crystal; space group; theory; plasma frequency of the Drude term [eV]; measured
Zr4CN3; R-3m, rhombohedral; r2SCAN, from the optical spectrum; 6.98; -
W4Mo; I4/m; r2SCAN, from the optical spectrum; 7.34; -
CuS; F-43m; r2SCAN, from the optical spectrum; 5.88; CuS (P63/mmc): plasma energy 4.5 eV (nanostructure, Drude fit)